Computed values

Calculations on Ba2KO6I (Fm-3m) with SevenNet-l3i5 (machine-learned potential) yield a compression modulus of 75 GPa.
In the lab, Zr3N4 (I-43d) shows a bulk modulus of 213 GPa (equation of state). Calculations on orthorhombic Zr3N4 with r2SCAN yield a compression modulus of 206 GPa.
With PBEsol, we obtain for Al2InY4N7 (R3m) a compression modulus of 186 GPa.
With PBEsol, we obtain for Ba3SrSi8 (P-3m1) a compression modulus of 56 GPa.
With EAM (force field), we obtain for Mo8Ta (I4/mmm) a compression modulus of 255 GPa.
With r2SCAN+rVV10, we obtain for PtIrBa3 (R-3m) a compression modulus of 21 GPa.
With r2SCAN, we obtain for SnCuNi6 (P-6m2) a compression modulus of 187 GPa.
Calculations on Nb3ZrC2P2 (P3m1) with PBEsol yield a compression modulus of 228 GPa.